Calculated properties

lithium niobate-type magnesium metatitanate, uniaxial [1-100] strain of +2.25%, laterally clamped
functional: LDA
orientationally averaged effective hole mass (harmonic average): 1.928 m₀

trigonal C4 Nb1 Si1 Ti2 (No. 156)
functional: MACE-MPA-0 (machine-learned potential)
heat of formation: -0.07 eV/atom

tetragonal Ag2 Al1 Cu5 (No. 139)
functional: MACE-MPA-0 (machine-learned potential)
remark: without LO-TO splitting
top zone-centre optical mode: 260 1/cm

MnCrGeO6 (P42nm)
functional: r2SCAN+U shifted to the HSE06 gap
refractive index in the long-wavelength limit: 2.57
high-frequency relative permittivity: 6.62
refractive index at 589 nm: 2.94
Δn (long-wavelength limit): 0.094
optical anisotropy Δn (589 nm): 0.124
optical absorption edge at 1 μm⁻¹ (direct transitions only): 2.29 eV

monoclinic C14H2F10N2O2 (No. 14)
functional: r2SCAN+rVV10
calculated energy band gap: 3.28 eV

orthorhombic Hf1 O4 Pd1 (No. 65)
functional: r²SCAN
atomic volume: 11.6 Å^3/atom

tetragonal Mo8 W1(1 0 0) slab (No. 139), 9.4 Å thick
functional: optPBE-vdW
work function: 4.11 eV

monoclinic As1 La4 Sb2 Se1 (No. 10)
functional: r2SCAN+rVV10
remark: metallic, and in good metals electrons carry most of the heat
Pugh's ratio B/G: 1.73
speed of sound (longitudinal): 4.29 km s⁻¹
speed of sound (transverse waves): 2.45 km s⁻¹
average acoustic velocity: 2.72 km s⁻¹
Debye temperature θ_D: 256 K
minimum lattice contribution to the thermal conductivity: 0.51 W/(m·K)

monoclinic Cr2 O12 P3 Te1 (No. 9)
functional: HSE
calculated E_g^dir: 2.31 eV
calculated electronic band gap E_g with SOC included: 1.87 eV

rhombohedral Ag3 Ge1 Mg4 (No. 166)
functional: r²SCAN
unit-cell parameter a: 4.664 Å
unit-cell edge length c: 23.13 Å
theoretical density: 5.640 g cm⁻³
average nearest-neighbor distance ⟨d_NN⟩: 2.830 Å

C12H24HgI2O6 (C2/m)
functional: r2SCAN+rVV10
energy above the convex hull: 194 meV/atom
E_coh per atom: 4.10 eV/atom
theoretical density: 2.63 g cm⁻³
formation energy E_f calculated with spin–orbit coupling (SOC): -0.340 eV/atom

rhombohedral F6 Pd1 Sr1 (No. 166)
functional: PBEsol+DMFT
largest lasting magnetic moment of any d shell in the paramagnetic regime: 0.070 μ_B
largest instantaneous d-shell magnetic moment: 1.010 μ_B

Sr3Ga4Ge2 (C2/m)
functional: r²SCAN
elastic stiffness constant C46: -8.3 GPa

La3Al2 (Immm)
functional: r²SCAN
principal EFG component V_zz at the Al site: 1.00 ×10²¹ V/m²
Al quadrupolar asymmetry parameter η_Q: 0.54
absolute value of the nuclear quadrupole coupling constant of aluminum: 3.54 MHz
highest pure quadrupole resonance frequency of aluminum: 1.01 MHz

hexagonal B2 La3 Ni13 (No. 191)
functional: r²SCAN
N(E_F): 0.47 per eV per atom

tetragonal Ni4 P4 Ta5(1 0 0) slab (No. 87), top layer a half-occupied layer of Ta, then P
functional: r²SCAN
isotropic surface stress f (tensile positive): 2.2 N/m

orthorhombic Co2 Ir1 Nb1 (No. 63)
functional: r²SCAN
magnitude of m_s(Co) with SOC: 1.38 μ_B

orthorhombic Al10 La1 Ni2 (No. 63)
functional: r²SCAN
shortest Ni–Al distance: 2.56 Å
closest Al–Al contact distance: 2.61 Å
shortest La–Al distance: 3.17 Å

hexagonal Cr1 Ge1 Ti1 (No. 189)
functional: r2SCAN+SOC
Ti orbital moment for magnetization along the c axis: -0.008 μ_B

zinc(II) oxide (ZnO), fluorine on the oxygen site adjacent to tin on the zinc site (F_O–Sn_Zn)
functional: PBE0
association energy for (F_O-Sn_Zn)⁺³ formed from F_O⁺¹ + Sn_Zn⁺² (> 0 is attractive): -1.19 eV

monoclinic Cr5 Na1 Se8 (No. 12)
functional: r²SCAN
remark: has imaginary modes; without LO-TO splitting
top zone-centre optical mode: 306 1/cm

monoclinic Nb2O5(100)/tetragonal Bi2O2Te(112)
functional: r2SCAN+rVV10
work of separation W_sep: 0.45 J m-2
shortest film–substrate distance: 2.36 Å
dipole potential step across the interface: 0.60 eV

infinite-layer SrCuO2 (No. 123), uniaxial [110] strain of +3.6%, laterally clamped
functional: GGA-PBEsol
electrical resistivity at 300 K: 14.7 uOhm cm

monoclinic Ba2 Cu2 S5 Th1 (No. 12)
functional: r²SCAN
Pugh's ratio B/G: 1.76
speed of sound (longitudinal): 4.11 km s⁻¹
speed of sound (transverse waves): 2.34 km s⁻¹
average acoustic velocity: 2.60 km s⁻¹
Debye temperature θ_D: 268 K
minimum lattice contribution to the thermal conductivity: 0.59 W/(m·K)

rhombohedral Ce1 Cs4 S8 Sm3 (No. 166)
functional: r2SCAN+rVV10
shortest Sm–S distance: 2.83 Å
shortest Ce–S distance: 2.87 Å
shortest Cs–S distance: 3.46 Å

monoclinic As3 Bi1 Se6 (No. 11), bromine on the selenium site (Br_Se) (site 2 of 6), 1-in-24 replacement
functional: HSE
remark: doubtful: it includes the strain energy of another functional's geometry
substitutional energy: 0.23 eV

ceria (CeO2) (Fm-3m), (111) surface, 9.3 Å film
functional: r2SCAN-L
remark: doubtful: it includes the strain energy of another functional's geometry
surface energy γ: 0.78 J m-2
experiment: CeO2 (Fm-3m): mean surface energy 1.16 J/m² (surface enthalpy, anhydrous surface, averaged over facets, calorimetry on nanoparticles)

monoclinic Ni3Sn4(001)/monoclinic SrNb2O6(011)
functional: r2SCAN+rVV10
remark: this method failed a lab check: work of separation
work of separation W_sep: 0.71 J m-2

tetragonal Ge2 Ni1 Zr1 (No. 129)
functional: r²SCAN
net magnetization: 0.11 T
spin polarization of the density of states at the Fermi level: 13 %

marcasite-type ruthenium ditelluride (No. 58)
functional: r²SCAN
energy above the convex hull: 0.0 meV/atom
E_coh per atom: 4.01 eV/atom
theoretical density: 8.53 g cm⁻³
formation energy E_f calculated with spin–orbit coupling (SOC): -0.387 eV/atom
experiment: RuTe2 (Pa-3): formation enthalpy -121.1 kJ/mol, or -0.4184 eV/atom (powder, 298.15 K, Knudsen effusion mass spectrometry at 860-1030 K); RuTe2 (pyrite, Pa-3): density 9.066 g/cm³

monolayer InSe on Mg(0001)
functional: r2SCAN+rVV10 with HSE06 band edges
remark: the sheet didn't stay whole; this method failed a lab check: a barrier's change between two contacts, against spectra
electron barrier height: 0.351 eV
hole barrier height: 2.06 eV

monoclinic H1 O4 V2 (No. 6)
functional: r2SCAN+U
atomic volume: 9.1 Å^3/atom